Simulation summary

| Formula | Space group | Case | Functional | Calculated band gap [eV] | experimental value |
|---|---|---|---|---|---|
| SrHfTa2O6 | Pmmm | - | r2SCANh | 0.3 | - |
| Ca6Se3O2 | C2/m | - | N12-SX | 0.7 | - |
| Cd5OTe4 | #119 | -3.6% [001] uniaxial strain, lateral dimensions fixed | evGW0@PBEsol | 1.2 | - |
| α-CuInSe2 | - | based on the r2SCAN crystal structure | HISS | 1.2 | band gap 1.04 eV (chalcopyrite, single crystal, 300 K, spectroscopic ellipsometry) |
| VNbO4 | #11 | +4.5% shear, axes [001] and [100] | DFT (PBEsol) | 0.0 | - |
| KIn(CO3)2 | #148 | - | hybrid DFT (HSE06) | 5.4 | - |
| Ba3HfS5 | #140 | - | hybrid DFT (HSE06) | 2.4 | - |
| Mn2ZnAs2 | #164 | based on the r2SCAN crystal structure | G0W0 from r2SCAN+U with spin-orbit coupling | 1.0 | - |
| Ca2HfZrSbP3 | Pm | -0.5% biaxial strain in the (001) plane | HSE03+SOC | 0.0 | - |
| NaSr2(SO4)2(OH) | #152 | - | DFT (r2SCAN) | 5.5 | - |
| CrO(OH) | #160 | - | hybrid DFT (HSE06) | 4.6 | CrO(OH) (phase not stated): optical gap 3.0 eV (n-type inner layer of passive film on Cr, pH 8.5 buffer, photocurrent spectroscopy) |
| Mg2GeO4 | #74 | +2% [001] uniaxial strain, lateral dimensions fixed | DFT (r2SCAN) | 3.7 | Mg2GeO4 (spinel, Fd-3m): optical gap 5.1 eV (film, spectroscopic ellipsometry) |
| AlGa3S6 | #1 | - | DFT (r2SCAN) | 2.5 | - |
| Ca2AlTiO6 | #12 | - | hybrid DFT (HSE06) | 0.0 | - |
| LaHfO2N | #24 | - | DFT (r2SCAN) | 2.9 | LaHfO2N (Pnma): band gap 3.35 eV |
| C21H12ClN3O | #2 | - | r2SCAN+rVV10 | 2.3 | - |